Formula & Space group & System & Functional & Remark & Result & measured \\
\hline
O'3-NaNiO2 & C2/m & - & vdW-DF3-opt2 & - & lattice constant a 5.399 Å; lattice constant b 2.843 Å; lattice constant c 5.536 Å; cell angle β 111.11 degrees & a = 5.321, b = 2.844, c = 5.582 Å (powder diffraction, on the paper's own axes) \\
ZrTiIr2 & P4/mmm & - & r²SCAN & - & resistivity times mean free path along worst axis 11.7 ×10⁻¹⁶ Ω m²; spin polarisation of current 4 % & - \\
orthorhombic Mn$_{7}$C$_{3}$ & Pnma, no. 62 & - & r²SCAN & - & density 6.83 g/cm³; energy above competing phases 86 meV/atom; cohesive energy 4.54 eV/atom; states at Fermi level 0.51 per eV per atom & density = 7.356 g/cm³ (X-ray) \\
triclinic AuPbF$_{4}$ & P$\bar{1}$, no. 2 & - & r²SCAN+rVV10 & - & electrons per atom (filled shells, Pb 6s) 1.9; band centre from the valence band top (filled shells, Pb 6s) -4.27 eV; electrons per atom (filled shells, Pb 6p) 0.7; band centre from the valence band top (filled shells, Pb 6p) -3.32 eV; electrons per atom (filled shells, Au 5d) 9.0; band centre from the valence band top (filled shells, Au 5d) -3.06 eV & - \\
4H-SiC & P6$_{3}$mc, no. 186 & O interstitial neighboring a substitutional Be impurity at the Si site & r²SCAN & Be_Si–O_i can rearrange into a lower defect; at or just beyond a band edge in HSE06 & transition level above valence band (+1/0) -0.20 eV & - \\
monoclinic RuCoCsCl$_{6}$ & C2, no. 5 & - & r²SCAN+U+rVV10 & - & volume 29.0 Å³ per atom & - \\
monoclinic Rb$_{4}$GeP$_{4}$S$_{12}$ & C2/c, no. 15 & based on the r²SCAN-rVV10 crystal structure & LC-ωPBE & - & calculated band gap 8.16 eV & Rb4GeP4S12 (monoclinic): band gap = 3.0 eV \\
monoclinic Zr$_{2}$ULi$_{2}$Se$_{6}$ & C2/m, no. 12 & - & r²SCAN & - & sizes of spin moments (with spin-orbit coupling, U) 2.25 μB; sizes of spin moments (with spin-orbit coupling, Zr) 0.28 μB & - \\
RbKCoCl4 & P21/m & - & HSE06 & - & calculated least direct gap 4.72 eV & - \\
Eu2Zn(BO3)2 & C2/m & - & r²SCAN & - & electron density of states mass 0.34 m_e; effective density of conduction states at 300 K 4.9e+18 per cm³; distance to the next conduction band of its spin 0.11 eV; distance to the conduction bottom of the other spin 0.11 eV; hole mass 13 m_e; hole density of states mass 12 m_e & - \\
orthorhombic Cu$_{10}$LaBa & Pmmm, no. 47 & - & r²SCAN & - & plasma frequency 4.23 eV; rms Fermi velocity 4.80 ×10⁵ m/s; resistivity times mean free path 14.7 ×10⁻¹⁶ Ω m²; lowest plasma frequency 3.39 eV; highest plasma frequency 5.44 eV; resistivity times mean free path along best axis 9.85 ×10⁻¹⁶ Ω m² & - \\
hexagonal Co$_{3}$Ag$_{5}$F$_{12}$ & P$\bar{6}$2m, no. 189 & - & r²SCAN+U & - & shear modulus 18.0 GPa; Young's modulus 49.6 GPa; Poisson ratio 0.38; density 5.87 g/cm³; hydrostatic bulk modulus 67.2 GPa; universal anisotropy index 0.15 & - \\